Computed values

Within the RPA on the bulk modulus (on r2SCAN's orbitals), cubic GeTe (Fm-3m) is found to have a bulk modulus K calculated within the RPA of 56 GPa. As measured, GeTe (rhombohedral, R3m) has a bulk modulus of 38.7 GPa (ceramic, 300 K, derived from ultrasonic sound velocities). Within the RPA on the bulk modulus (on r2SCAN's orbitals), Ti3ZnO (Cmcm) is found to have a bulk modulus K calculated within the RPA of 148 GPa. Within the RPA on the bulk modulus (on r2SCAN's orbitals), C4 Hf1 Ta3 (Pm3̄m) is found to have a bulk modulus K calculated within the RPA of 317 GPa. Ga1 In1 O5 Zn2 (P6₃/mmc) was studied in the RPA on the bulk modulus (on r2SCAN's orbitals), where its bulk modulus K calculated within the RPA equals 172.9 GPa.